Calculated properties

[AM05] B2 IrAl (Pm-3m), under 8 GPa (remark: doubtful): N(E) within ~0.2 eV of EF = 0.210 states/eV per atom
[r2SCAN] WC-type TaC: N(E) within ~0.2 eV of EF = 0.783 states/eV per atom, ⟨vF⟩ = 3.814 10⁵ m/s, orientationally averaged unscreened plasma frequency = 5.509 eV, bare in-plane plasma frequency ωp,ab = 6.003 eV, c-axis Drude plasma frequency = 4.355 eV, product of resistivity and electron mean free path, averaged over directions = 7.107 10⁻¹⁶ Ω m²; vs experimental value: TaC (Fm-3m): plasma energy = 7.9 eV (fit to optical phase data)
[PBE] niccolite (NiAs), +1% biaxial strain parallel to (11-20): N(E) within ~0.2 eV of EF = 0.577 states/eV per atom, ⟨vF⟩ = 5.720 10⁵ m/s, E_strained − E_unstrained = 1.558 meV atom⁻¹, average in-plane normal stress (+ tensile, − compressive) = 1.648 GPa
[revPBE] D022-TiGa3 (I4/mmm): N(E) within ~0.2 eV of EF = 0.353 states/eV per atom, ⟨vF⟩ = 5.603 10⁵ m/s